Calculations on cubic zirconia with r2SCAN0 yield a calculated minimum direct band gap of 6.55 eV. Measurements on ZrO2 (monoclinic, P21/c) find a smallest direct gap of 5.3 eV (electron energy loss spectroscopy).
With r2SCAN+rVV10 with HSE06 band edges, we obtain for Sb incorporated on the Mo sublattice in α-molybdenum trioxide (host decomposition products as atomic reservoirs) a charge-state +3 formation energy (E$_F$ at the VB maximum) of -0.02 eV, a charge-state +2 formation energy (E$_F$ at the VB maximum) of 0.36 eV, a charge-state +1 formation energy (E$_F$ at the VB maximum) of 1.32 eV, a charge-state 0 formation energy (E$_F$ at the VB maximum) of 2.39 eV and a charge-state -1 formation energy (E$_F$ at the VB maximum) of 4.44 eV.
Calculations on PdIrGe$_2$ (Pmc2$_1$) with r2SCAN yield a bulk modulus of 162 GPa.
Calculations on Rb$_8$I$_4$Br$_3$Cl (R-3m) with r2SCAN shifted to the HSE06 gap+SOC yield a n$_{⊥c}$ (λ = 589 nm) of 1.68 and a c-axis refractive index at 589 nm of 1.69.
With r2SCAN, we obtain for Al2CuAgTe4 (I-4, No. 82) a ρ$_{calc}$ of 5.27 g/cc, an E$_{hull}$ (compound itself excluded from the hull) of 7 meV/atom and an E$_{coh}$ per atom of 3.30 eV atom⁻¹.
Calculations on GaPtCoTi (I-4m2) with LDA (remark: doubtful: it includes the strain energy of another functional's geometry) yield a formation enthalpy of -0.72 eV atom⁻¹.
With r2SCAN+rVV10, we obtain for Zr$_2$GeSiTe$_2$ (P-4m2) a single-layer strain on separation from the parent crystal of -0.6 %, a bulk interlayer spacing of 9.78 angstrom and a shortest interlayer contact of 3.90 angstrom.
With HSE06, we obtain for Dy incorporated on the Ag sublattice in MgAg$_2$SiS$_4$ (I-4) (2c site (0, 0.5, 0.25)) (remark: further charges may be stable; 4f levels left out) a (2+/+) thermodynamic transition level above the valence band edge of 1.91 eV, a (2+/+) thermodynamic transition level below the conduction band edge of 1.02 eV, a (+/0) thermodynamic transition level above the valence band edge of 2.65 eV and a (+/0) thermodynamic transition level below the conduction band edge of 0.28 eV.